Simulation summary

[DD-r2SCANH with spin-orbit coupling] monoclinic CdOHBr (space group C2/m, #12): calculated electronic band gap = 4.9 eV
[HSE06@PBE] w-BN (space group P6_3mc, #186), +2% biaxial strain in the (10-10) plane, other dimensions held: calculated electronic band gap = 6.6 eV [expt.: unstrained BN (hexagonal, P63/mmc): band gap = 5.8 eV (direct)]
[PBE] rhombohedral NbTaLi2O6 (space group R3, #146): calculated electronic band gap = 3.5 eV
[LDA] CuO (space group P42/mmc), +2.4% uniaxial strain along [001], other dimensions held: calculated electronic band gap = 0.0 eV
[PBE] ZrTaP (space group P4/nmm): calculated electronic band gap = 0.0 eV
[PBEsol] cubic Sn4Ni4Ti3Hf (space group P-43m, #215): calculated electronic band gap = 0.4 eV
[DD-RSH-CAM with spin-orbit coupling] SrCa2N2 (space group P-3m1): calculated electronic band gap = 3.0 eV
[r²SCAN] orthorhombic PtPd2Y (space group Cmcm, #63): calculated electronic band gap = 0.0 eV
[PBE] orthorhombic CoRhFe2 (space group Cmmm, #65), +0.5% biaxial strain in the (100) plane: calculated electronic band gap = 0.0 eV
[PBEsol] hexagonal PbTe (space group P-6m2, #187): calculated electronic band gap = 0.0 eV [expt.: PbTe (cubic, Fm-3m): band gap = 0.29 eV (300 K)]
[GW (G0W0 from r2SCAN)] trigonal LiGeSbTe3 (space group P3m1, #156), start: r²SCAN: calculated electronic band gap = 1.1 eV
[HSE06@PBE] CdZnS2 (space group P-4m2), +2.4% biaxial strain in the (001) plane, other dimensions held: calculated electronic band gap = 2.4 eV
[PBE+D3] wurtzite CdS (space group P63mc), at 1.5 GPa: calculated electronic band gap = 1.3 eV [expt.: CdS (P63mc) at ambient pressure: band gap = 2.5 eV]
[PBEsol] trigonal Al2W3Hf3C4 (space group P3m1, #156): calculated electronic band gap = 0.0 eV
[r2SCAN+rVV10] hexagonal WTa2N3 (space group P-6m2, #187): calculated electronic band gap = 0.0 eV
[DD-r2SCANH with spin-orbit coupling] monoclinic GaLiSi2N4 (space group Pc, #7): calculated electronic band gap = 6.2 eV
[r2SCAN+U] rhombohedral TaInYb2O6 (space group R3, #146): calculated electronic band gap = 0.3 eV
[r²SCAN] hexagonal GaZnLa (space group P6_3mc, #186): calculated electronic band gap = 0.0 eV
[PBE] rhombohedral MgF2 (space group R-3m, #166), no spin: calculated electronic band gap = 6.8 eV [expt.: MgF2 (P42/mnm): band gap = 12.0 eV]
[r²SCAN] B1 BaS, +1.6% biaxial strain in the (001) plane: calculated electronic band gap = 2.5 eV [expt.: unstrained BaS (NaCl type, Fm-3m): band gap = 3.81 eV (single crystal, 2 K, indirect, X conduction band to Γ valence band)]
[PBE] orthorhombic Si3GeSn2 (space group Imm2, #44), (100) facet, 4.1 Å film, hydrogen-capped: calculated electronic band gap = 1.5 eV
[HSE06] triclinic In4Ca5Rb6Cl20 (space group P1, #1): calculated electronic band gap = 4.3 eV
[HSE06] trigonal V2ZrO6Cl2 (space group P-3m1, #164): calculated electronic band gap = 3.7 eV
[HSE06] TaWO5I (space group Cm): calculated electronic band gap = 0.9 eV